Calculated properties

DFT-PBEsol predicts that F substituting for N (site 1 of 2) in Ta2N in P-31m (1 in 9) has a density of states N(E) averaged over approximately EF ± 0.4 eV of 0.476 states/eV per atom.

DFT (r2SCAN) gives NaCd2F5 in Cmcm, No. 63 an electron effective mass m* of 0.55 m_0.

hybrid DFT (HSE06) predicts that the Al_La-N_O associate in hexagonal La2O3 in P-3m1, No. 164 has an Eb (Fermi energy at mid-gap, positive if bound) of 0.19 eV, an Eb (Fermi energy at the conduction band edge, positive if bound) of -0.28 eV and an Eb (neutral pair from neutral constituents, positive if bound) of 0.06 eV.

hybrid DFT (HSE06) predicts that SnGeO3 in R-3, No. 148 has a calculated bandgap energy of 2.80 eV.

r²SCAN+U gives Fe2WO6 in Pbcn (at 600 K) a grain-interior phonon thermal conductivity parallel to a at 100 nm grain size of 2.4 W m⁻¹ K⁻¹, a b-axis κph within one 100 nm crystallite of 1.7 W m⁻¹ K⁻¹ and a lattice thermal conductivity along the c axis within a single 100 nm grain of 2.9 W m⁻¹ K⁻¹.

hybrid DFT (HSE06) predicts that Ta5Ru3 in P4/mmm, No. 123 has a calculated bandgap energy of 0.00 eV.

hybrid DFT (HSE06) predicts that C16H18O4 in P21/c, No. 14 has a calculated bandgap energy of 4.39 eV.

r²SCAN+rVV10 gives FrAuNpSe3 in Cmcm a magnitude of the Np spin magnetic moment with spin-orbit coupling of 2.95 Bohr magnetons and a net spin moment μS from a spin-orbit calculation of 2.89 μB per formula unit.

DFT (r2SCAN) predicts that Lu2CoAl4Si2 in I4/mmm, No. 139 has a G of 77 GPa and a Young's modulus E of 186 GPa.

DFT (r2SCAN) gives Rb2Pt(IO3)6 in R-3, No. 148 (T/K = 600) a κ_lat (a axis) of 0.94 W m⁻¹ K⁻¹, a b-axis lattice thermal conductivity of 0.94 W m⁻¹ K⁻¹ and a c-axis lattice thermal conductivity of 0.88 W m⁻¹ K⁻¹.

DFT (r2SCAN) predicts that HfTi4Mn in C2/m, No. 12 ((001) biaxial strain, ε = -1.2%) has a softest optical mode frequency at q = 0 (negative if unstable) of 112.5 cm^-1.

DFT (r2SCAN) predicts that SrNiUS4 in P21/m, No. 11 has a density of states at the Fermi level of 0.56 per eV per atom.

DFT (r2SCAN) gives a C49-TiSi2 contact on Si(001), with interfacial Ga a specific interfacial energy of 1.57 J/m^2.

DFT (r2SCAN) gives Zn2Ga4Al in R-3m, No. 166 a modulus of the aluminum nuclear quadrupole coupling e²Qq/h of 2.69 MHz and a highest ν_NQR(Al) of 0.806 MHz.

DFT (r2SCAN) predicts that the 193Ir Mössbauer spectrum of CaLaIr4Si4 in P4/mmm, No. 123 has an isomeric shift of iridium referred to Ir metal of -0.08 mm/s.

DFT (r2SCAN) predicts that a Zr3Si2 contact on Si(111), with interfacial Ir has a specific interfacial energy of 0.34 J/m^2.

DFT (r2SCAN) gives a (1 1 1) slab of B2 NiAl (top layer Al, then Ni) a WF of 4.38 eV. Experiment gives NiAl (CsCl structure (B2), Pm-3m) a work function of 4.81 eV ((110) face, photoemission low-energy cutoff).

r²SCAN+U and HSE06 predicts that V3O7 in C2/c, No. 15 has a static relative permittivity of 15.4.

DFT (r2SCAN) gives LaCuOSe in P4/nmm a softest optical mode frequency at q = 0 (negative if unstable) of 41.80 cm^-1.

DFT (r2SCAN) predicts that TiNbMoAl2 in P-1, No. 2 ([001] axis strained uniaxially by +2%) has a cell parameter a of 5.254 Å, a unit-cell parameter b of 5.257 Å, a lattice constant c of 7.044 Å, a crystal density of 5.951 g/cc, a nearest-neighbor distance averaged over all atoms of 2.664 Å and a d_min(Al–first shell) of 2.635 Å.

r²SCAN+rVV10 predicts that La4CICl4 in C2/m, No. 12 has a calculated energy gap including spin-orbit interaction of 0.00 eV.

DFT (r2SCAN) predicts that NaCl-type YbAs has a volume-normalised absorption cross-section of a small spherical particle in water over 400–700 nm of 22 μm²/μm³ and a volume-normalised absorption cross-section of a small spherical particle in water over 700–1350 nm of 16 μm²/μm³.

r²SCAN+rVV10 gives CdSiSb2 in I-42d, No. 122 (T/K = 300) a 50% thermal conductivity accumulation frequency of 27 cm^-1 and a 90% thermal conductivity accumulation frequency of 87 cm^-1.

DFT (r2SCAN) gives Sr4Al6O12Te in I-43m a static relative permittivity of 8.7.